Computed values

HSE gives rutile stannic oxide a calculated smallest direct gap of 2.93 eV, a calculated energy gap including spin-orbit interaction of 2.93 eV, a theoretical density of 6.94 g/cc and an E_hull (compound itself excluded from the hull) of -458 meV per atom. In experiments on SnO2 (P42/mnm), the band gap is 3.6 eV (bulk), the band gap is 3.6 eV (300 K, optical) and the density is 6.8 g/cm³ (cassiterite, natural mineral, specific gravity).

r²SCAN predicts that triclinic Pr5Si2O17Se3F [P-1] has a ΔHf of -2.80 eV/atom.

r²SCAN predicts that Pb/AlGaSb2(001) has an interfacial energy σ of 0.419 J/m^2.

HSE predicts that Ga on Ti's site next to interstitial H in rutile TiO2 [P42/mnm] (remark: sensitive to the host's soft mode) has an acceptor level (0/-) above Ev of 3.16 eV and an acceptor level (0/-) below Ec of 0.22 eV.

WC gives NbMoIr6 [P-6m2] (remark: doubtful: the average over energy may be far from the value at the Fermi level itself, and can even change the other way) a density of states N(E) averaged over approximately EF ± 0.2 eV of 0.493 states/eV per atom.

r2SCAN+rVV10 gives orthorhombic Au2SrSiSe4 [I222] a stiffness coefficient c44 of 6.6 GPa, a stiffness coefficient c55 of 15.9 GPa and a stiffness coefficient c66 of 8.6 GPa.

OFR2 gives tetragonal AlInCaSe4 [I-4] (under biaxial strain of +2% in the (100) plane, other dimensions fixed) an elastic strain energy of 3.321 meV per atom and an average in-plane stress (σxx + σyy)/2 (tensile > 0) of 1.053 GPa.

r²SCAN predicts that tetragonal BeNiCeSi2 [I-4m2] has a volume of 15.2 Å3/atom.

r²SCAN gives triclinic W2CuBiO8 [P-1] a number of electrons in occupied 6s states per Bi atom of 1.8, a centre of gravity of the occupied Bi 6s states with respect to the top of the valence band of -9.83 eV, a number of electrons in occupied 6p states per Bi atom of 1.1, a centre of gravity of the occupied Bi 6p states with respect to the top of the valence band of -6.23 eV, a number of electrons in occupied 3d states per Cu atom of 9.6 and a centre of gravity of the occupied Cu 3d states with respect to the top of the valence band of -0.77 eV.

r²SCAN gives NdPdGa [Pnma] a spectral extent of optical hyperbolicity of 0.00 eV and a mean ε2 over 800–2500 nm (interband only, no Drude term) of 49.

r²SCAN gives a (210) slab of cubic Si7C [P-43m] an E_surf of 1.33 J/m^2.

r2SCAN+rVV10 gives triclinic RaP2F12 [P1] a ΔHf of -3.17 eV/atom.

GGA-PBEsol predicts that monoclinic Zn2CdRbKSe4 [Cm] (in the KRbMgZn2Se4 lattice) has a static k value of 14.6.

r²SCAN predicts that orthorhombic Al2Ca6Sb [Immm] has a ΔHf of -0.40 eV/atom.

PET-OMat-S (machine-learned potential) predicts that CaCu2SiP [I4mm] has a lowest zone-center optical phonon frequency (negative if imaginary) of 93.89 1/cm.

r2SCAN+U gives orthorhombic CoCu2LaBa2O7 [Pmmm] a calculated E_gap of 0.53 eV.

r2SCAN+U shifted to the HSE06 gap predicts that BaSrMn2O5 [P4/mmm] has an energy at which direct absorption first reaches 1 per micrometre of 3.14 eV, a calculated absorption onset energy minus bandgap of 0.28 eV, an energy at which direct absorption first reaches 10 per micrometre of 3.59 eV, a linear absorption coefficient (direct transitions, 589 nm) of 0.00 per μm and a theoretical maximum power conversion efficiency of a 0.5 μm thick solar cell from direct absorption of 3.0 %.

r2SCAN+rVV10 predicts that triclinic Ga2RaSiSe6 [P1] has an EFG tensor eigenvalue Vzz for Ra of 3.42 ×10²¹ V/m², a Ra quadrupolar asymmetry parameter ηQ of 0.89, an EFG tensor eigenvalue Vzz for Si of 0.46 ×10²¹ V/m² and a Si quadrupolar asymmetry parameter ηQ of 0.28.

r²SCAN gives tetragonal Ga3ZnCa [I-4m2] a Ga–Ga nearest-neighbor distance of 2.46 angstrom, a NN Zn–Ga separation of 2.57 angstrom and a NN Ca–Ga separation of 3.20 angstrom.

r2SCAN with HSE06 band edges predicts that F on the O site in M'-yttrium tantalate [P2/c] (on the 4g position, fractional coordinates 0.25, 0.08, 0.6) (remark: further charges may be stable) has a spectral width of the emission at T = 300 K (h⁺ capture, initial q = 0) of 0.66 eV.

r2SCAN+rVV10 gives tetragonal ZrTl2Cl5F [I4mm] a hull distance of 41 meV per atom, a crystal binding energy relative to isolated atoms of 4.04 eV/atom, a theoretical density of 4.92 g/cc and an E_form (SOC) of -1.986 eV/atom.

r²SCAN gives tetragonal Al5TaMg2 [I4/mmm] an average partial charge on magnesium by Bader partitioning of 1.48 e, an average partial charge on tantalum by Bader partitioning of -0.90 e and an average partial charge on aluminum by Bader partitioning of -0.41 e.

optB88-vdW predicts that monoclinic Ga5Te6 [C2/m] (remark: doubtful: it includes the strain energy of another functional's geometry) has a ΔHf of -0.19 eV/atom.

r²SCAN predicts that tetragonal AuPd6La [P4/mmm] has a number of electrons in occupied 5d states per Au atom of 9.7 and a barycentre of the filled part of the Au 5d band referenced to the Fermi energy of -3.92 eV.

r2SCAN+rVV10 predicts that rhombohedral Ba2PCl(0001) on a hexagonal MoTe2(0001) substrate has a work of separation of 0.201 J/m^2, a shortest nearest-neighbour distance across the interface of 3.33 angstrom and an interface dipole potential step ΔV of -0.213 eV.

r²SCAN predicts that a (001) slab of tetragonal Si2CTe [P-42_1m] has a valence band maximum below the vacuum level of 5.48 eV.

r²SCAN gives MgRh2Si [P4/mmm] a real part of the dielectric constant at a wavelength of 633 nm of -0.16 and an absorptive part ε2 of the complex permittivity for 633 nm light of 17.

r2SCAN+rVV10 gives orthorhombic CuLuBaTe2Se [Cmcm] a ΔHf of -1.55 eV/atom.

HSE gives a (11-20) slab of rhombohedral ordered Mg0.25Cd0.5Hg0.25Te [R3m] (4.6 Å slab) a valence band maximum below the vacuum level of 5.86 eV.

r2SCAN+rVV10 gives C8H26Br6O4S4Te [P-1] an effective electron mass in the a direction of 1.3 m₀ and an electron effective mass at 25° from the b axis of 25 m₀.

HSE predicts that monoclinic OsBr2Cl6 [P2_1/c] has a calculated smallest direct gap of 1.55 eV.

r²SCAN gives the Ru 3d XPS peak of hexagonal Ru3W [P-6m2] (reference: ruthenium, in space group 194) a core-electron binding energy (CEBE) measured from the Fermi level of 279.81 eV, a binding energy shift ΔEB of -0.19 eV, an initial-state component of the XPS chemical shift of -0.19 eV and a screening contribution to the core-level shift of 0.01 eV.